DFT results

crystal	space group	theory	calculated least direct gap with spin-orbit coupling [eV]	experiment
RbV$_2$O$_4$(IO$_3$)$_3$	Ima2, No. 46	r²SCAN	1.78	-
Ba4Bi2O	P21/m	r²SCAN+rVV10	0.58	-
sodium hexafluoroplumbate	P$\bar{3}$1m, No. 162	r²SCAN	4.26	-
Ag$_2$BiO$_3$	Pnn2, No. 34	r²SCAN	0.93	band gap 1.25 eV (orthorhombic Pnn2, ceramic, spectroscopic ellipsometry)
Ra$_3$PbS$_4$	Pmmm, No. 47	r²SCAN+rVV10	1.91	-
half-Heusler ScNiBi	-	r²SCAN	0.85	-
Ge$_2$Ta$_2$O$_8$(SO$_4$)	Cc, No. 9	r²SCAN	4.62	-
Cs3Pb2Br3Cl4	Immm	r²SCAN+rVV10	1.53	-